First-principles data

| compound | symmetry | system | theory | remark | result | experiment |
|---|---|---|---|---|---|---|
| monoclinic BiSbS$_3$ | C2/m, no. 12 | nanosheet, 1L | MACE-MPA-0+D3(BJ) (machine-learned potential) | - | cleaving energy 0.28 J/m2 | - |
| fcc Ir | Fm-3m | +1.5% biaxial strain in the (001) plane | GFN1-xTB (tight binding) | - | cell volume per atom 15.5 Å3/atom | unstrained Ir (Fm-3m): volume 14.15 Å³/atom (diffraction) |
| hcp Na | - | - | PBEsol | - | single-crystal elastic constant C33 17.99 GPa; single-crystal elastic constant C44 2.72 GPa; Poisson's ratio ν$_H$ in the Hill approximation 0.295; longitudinal wave velocity of the polycrystalline aggregate 3.634 km s⁻¹; isotropic aggregate V$_S$ 1.958 km s⁻¹; Θ$_D$ (elastic) 198.2 K | Debye temperature 159 K (hcp, calorimetric); Na (Im-3m): longitudinal speed of sound 3310 m/s (293 K), transverse speed of sound 1620 m/s; Na (bcc, Im-3m): Poisson's ratio 0.34 (298 K) |
| tetragonal CaMgSi | P4/nmm, no. 129 | - | HSE06 | - | calculated band gap 0.47 eV | CaMgSi (Pnma): band gap 0.26 eV (photoemission) |
| alpha-UO$_3$ | P$\bar{3}$m1, no. 164 | - | r2SCAN+U | - | calculated density 9.26 g/cm^3 | density 8.34 g/cm³ (α, hexagonal, X-ray) |
| Rb3AuPb2Sn2 | Pmmn | - | r2SCAN+rVV10 | - | ΔH$_f$ -0.35 eV per atom | - |
| cubic Na$_3$SbSe$_4$ | - | - | r²SCAN | without LO-TO splitting | highest optical phonon frequency at Γ 254 1/cm | - |
| h⁺ in In$_2$O$_3$ (corundum) at −1.6% and −1% strain | - | - | VASP (tuned hybrid, single points) | - | E$_{ST}$ 0.365 eV; hopping energy barrier ΔE$_{hop}$ 0.218 eV; optical trap depth E$_{opt}$ 1.60 eV | - |